1. rhombohedral Cu3AuS2 [R-3m]: HSE06 calculated smallest direct band-gap energy Eg,dir 2.67 eV, calculated band-gap energy (incl. SOC) 2.42 eV, calculated min. direct gap (incl. SOC) 2.42 eV
2. rhombohedral NaZn4As3 [R-3m]: HSE06 calculated smallest direct band-gap energy Eg,dir 0.80 eV, calculated band-gap energy (incl. SOC) 0.67 eV
3. monoclinic Li2Nb4O11 [C2/m]: HSE06 calculated smallest direct band-gap energy Eg,dir 4.28 eV, calculated band-gap energy (incl. SOC) 4.12 eV
4. Ag2Al2Te3Se [C2]: HSE06 calculated smallest direct band-gap energy Eg,dir 2.04 eV
5. CsGdMnO3 [Cmcm]: HSE06 calculated smallest direct band-gap energy Eg,dir 3.29 eV
6. monoclinic Cs5InBr6 [C2/m]: HSE06 calculated smallest direct band-gap energy Eg,dir 4.53 eV, calculated band-gap energy (incl. SOC) 4.48 eV
7. Tl3TiBr7 [Cm]: r2SCAN+rVV10 calculated smallest direct band-gap energy Eg,dir 1.27 eV, calculated band-gap energy (incl. SOC) 1.26 eV
8. orthorhombic ordered Ba0.5Ca0.5Te [Pmmn]: HSE06 calculated smallest direct band-gap energy Eg,dir 2.21 eV, calculated band-gap energy (incl. SOC) 1.92 eV, calculated min. direct gap (incl. SOC) 1.92 eV
9. karrooite (MgTi2O5) [Cmcm]: HSE06+D3 calculated smallest direct band-gap energy Eg,dir 4.63 eV; vs measured: band gap = 3.6 eV (298 K)
10. orthorhombic BaSrRhAs [Amm2]: HSE06 calculated smallest direct band-gap energy Eg,dir 0.50 eV, calculated band-gap energy (incl. SOC) 0.10 eV, calculated min. direct gap (incl. SOC) 0.51 eV
11. monoclinic C18H8N2 [P21/c]: HSE06 calculated smallest direct band-gap energy Eg,dir 2.67 eV, calculated band-gap energy (incl. SOC) 2.67 eV
12. Cs3Sn2GeBr9 [P-3m1]: HSE06 calculated smallest direct band-gap energy Eg,dir 0.75 eV, calculated band-gap energy (incl. SOC) 0.44 eV, calculated min. direct gap (incl. SOC) 0.44 eV
13. Rb3P2Br9 [P-3m1]: HSE06 calculated smallest direct band-gap energy Eg,dir 2.04 eV, calculated band-gap energy (incl. SOC) 2.02 eV
14. monoclinic KTlTe5 [Cm]: HSE06 calculated smallest direct band-gap energy Eg,dir 0.72 eV, calculated band-gap energy (incl. SOC) 0.29 eV, calculated min. direct gap (incl. SOC) 0.68 eV
15. orthorhombic RbNiU2S4 [Cmcm]: HSE06 calculated smallest direct band-gap energy Eg,dir 0.64 eV
16. tetragonal SrAg2O2 [I41/amd]: HSE06 calculated smallest direct band-gap energy Eg,dir 2.66 eV, calculated band-gap energy (incl. SOC) 2.64 eV
17. orthorhombic Tm2ZnS4 [Pnma]: HSE06 (remark: 4f levels left out) calculated smallest direct band-gap energy Eg,dir 3.37 eV; vs measured: band gap = 3.6 eV (olivine type)
18. monoclinic Co3In2O8 [C2/m]: r2SCAN+U calculated smallest direct band-gap energy Eg,dir 1.23 eV
19. tetragonal BeTe [P42/mnm]: HSE06 calculated smallest direct band-gap energy Eg,dir 2.94 eV, calculated band-gap energy (incl. SOC) 2.36 eV, calculated min. direct gap (incl. SOC) 2.62 eV; vs measured: BeTe (F-43m): smallest direct gap = 4.1 eV (298 K), band gap = 2.8 eV
20. monoclinic MnPS [P21/c]: HSE06 calculated smallest direct band-gap energy Eg,dir 0.74 eV
21. BaCoRuH6 [Cc]: r2SCANh calculated smallest direct band-gap energy Eg,dir 2.13 eV, density 5.06 g/cm³, formation energy ΔEcp relative to the most competing phases 43 meV/atom
22. tetragonal AuInF6 [P41212]: HSE06 calculated smallest direct band-gap energy Eg,dir 4.69 eV, calculated band-gap energy (incl. SOC) 4.52 eV, calculated min. direct gap (incl. SOC) 4.55 eV
23. monoclinic C2H6NO4RbS2 [P21/c]: HSE06 calculated smallest direct band-gap energy Eg,dir 7.20 eV, calculated band-gap energy (incl. SOC) 7.11 eV
24. hexagonal Sb2Se2S [P63mc]: HSE06 calculated smallest direct band-gap energy Eg,dir 0.33 eV; vs measured: Sb2Se2S (alloy, Pnma): band gap = 1.25 eV (nanostructure, optical absorption)
25. monoclinic K2MnBr4 [P21/m]: HSE06 calculated smallest direct band-gap energy Eg,dir 4.88 eV
26. monoclinic Ba2GaSe4 [P21/c], geometry optimized at the r²SCAN+rVV10 level: HLE17 calculated smallest direct band-gap energy Eg,dir 1.51 eV; vs measured: band gap = 1.63 eV (UV/vis/NIR diffuse reflectance)
27. triclinic Li4Mn3O7 [P-1]: HSE06 calculated smallest direct band-gap energy Eg,dir 2.93 eV
28. orthorhombic SiSe [Cmc21]: HSE06 calculated smallest direct band-gap energy Eg,dir 1.14 eV, calculated band-gap energy (incl. SOC) 1.01 eV
29. triclinic CuC3N3H4Cl [P-1]: HSE06 calculated smallest direct band-gap energy Eg,dir 3.84 eV, calculated band-gap energy (incl. SOC) 3.76 eV
30. monoclinic KBiP2S7 [P21/c]: r2SCAN+rVV10 calculated smallest direct band-gap energy Eg,dir 2.69 eV, calculated band-gap energy (incl. SOC) 2.01 eV
31. TlPa(BO3)2 [C2/c]: r²SCAN calculated smallest direct band-gap energy Eg,dir 3.38 eV, calculated band-gap energy (incl. SOC) 3.25 eV
32. tetragonal SrMnF4 [I41/a]: HSE06 calculated smallest direct band-gap energy Eg,dir 5.85 eV